{"compound": "Mn2VGa", "space_group": "Fm-3m", "method": "PBE", "largest atom-resolved magnetic moment [μ_B]": 1.39, "magnetization [T]": 0.47, "modulus of the electron spin polarization P(E_F) [%]": 94, "experimental value": "ordered moment -1.28 μB (for Mn, 295 K, neutron diffraction at room temperature), saturation moment per atom 0.47 μB (L21, at 4.2 or 5 K)"}